Calculated properties

## tetragonal SrTiO3 [#140]
HSE06 hybrid DFT results
calculated energy band gap: 3.4 eV
experiment: band gap = 3.22 eV (perovskite, single crystal, 8 K, photoluminescence)

## monoclinic NiWO4, ε = +3% along [100], all other strain components zero
LDA+U results
remark: not the ground state
largest local spin magnetic moment μ_spin: 1.784 μ_B
experiment: NiWO4 (P2/c): ordered moment = 2.25 μB (for Ni, by neutron diffraction, on a single crystal)

## B2Te5 [#87]
DFT (PBE) results
length of lattice vector a: 7.982 angstrom
c lattice constant: 6.162 angstrom

## InCu [#129]
DFT (PBEsol) results
calculated density: 8.432 g cm⁻³
mean nearest-neighbor separation: 2.641 angstrom
length of lattice vector a: 3.100 angstrom
c lattice constant: 7.309 angstrom
mean In-site bond distance (CN = 14): 3.182 angstrom

## LiOCN [R3m]
at 0 K, r2SCAN results
largest clamped electro-optic coefficient: 7.02 pm/V
largest n³r at constant strain: 28.7 pm/V
n³r^S/ε in the optimum orientation (ε ∥ applied field): 3.90 pm/V

## K2SbNbO6 [#25], -2% isotropic strain within the (100) plane
DFT (PBEsol) results
remark: doubtful
m_h* (harmonic average over directions): 1.183 m_0

## Ag3AsS4 [Pmn21]
r2SCAN+rVV10 results
total magnetic moment per atom: 0.0 μB per atom

## KBaMo2O6 [#119]
r2SCAN+U results
total magnetic moment per atom: 0.0 μB per atom

## KHfReO6 [Ima2]
r2SCAN meta-GGA results
calculated density: 5.42 g cm⁻³
signed distance to the hull of all other phases (positive above): 140 meV/atom
cohesive energy of the solid: 6.03 eV atom⁻¹

## LaB6 [#221], ε = +3% along [001], all other strain components zero
PBEsol+SOC results
DOS near E_F (about ±0.2 eV): 0.135 states/eV per atom

## NbMoCo6 [P-6m2]
DFT (PBEsol) results
formation enthalpy: -0.2 eV atom⁻¹

## (CO2)(Cl2O) [#38]
optB86b-vdW results
total magnetic moment per atom: 0.0 μB per atom

## beta-cristobalite SiO2 [#122], -1% isotropic strain within the (001) plane
DFT (PBEsol) results
lowest zone-center optical phonon frequency (negative if imaginary): 135.2 cm-1

## Hg3PbF8 [#221]
DFT-LDA results
formation enthalpy: -1.9 eV atom⁻¹

## rock-salt CaO [Fm-3m], at 4 GPa
DFT (PBEsol) results
electron effective mass m*: 0.54 m_0
experiment: CaO (phase not stated) at ambient pressure: electron mass = 0.5 m_e (700 K, Hall mobility)

## YHfF7 [#4]
r2SCAN meta-GGA results
calculated density: 4.81 g cm⁻³
signed distance to the hull of all other phases (positive above): 13 meV/atom
cohesive energy of the solid: 6.09 eV atom⁻¹

## Al2VO4(PO4) [#1]
r2SCAN meta-GGA results
static dielectric constant: 5

## CuZn2GaSe4 [R3m], +2% biaxial strain in the (0001) plane, other dimensions held
r2SCAN meta-GGA results
calculated energy band gap: 0.0 eV

## C3N [#12]
r2SCAN+rVV10 results
total magnetic moment per atom: 0.0 μB per atom

## BaPd2P2 [#123]
DFT (PBEsol) results
phonon-limited electrical resistivity at 300 K in the lowest-resistivity direction: 16.87 μΩ cm
maximum-to-minimum directional resistivity ratio: 3.14
electron-phonon resistivity at 77 K in the Ziman approximation: 3.60 μΩ cm
phonon-limited TCR at 300 K: 0.37 % per K
τ_Drude(300 K): 12.5 fs
unscreened plasma energy ħω_p calculated with the PBEsol functional: 4.24 eV

## Rb2ZrO3 [Cmc21]
HSE06 hybrid DFT results
calculated smallest direct gap: 4.62 eV

## CuBe3 [#194]
r2SCAN meta-GGA results
formation enthalpy: -0.1 eV atom⁻¹

## RhGe3O8 [#65]
r2SCAN meta-GGA results
calculated smallest direct gap: 0.12 eV

## NaCl-type MgSe
HSE06 hybrid DFT results
calculated smallest direct gap: 3.52 eV
experiment: MgSe (zinc blende, F-43m): band gap = 4.05 eV (300 K)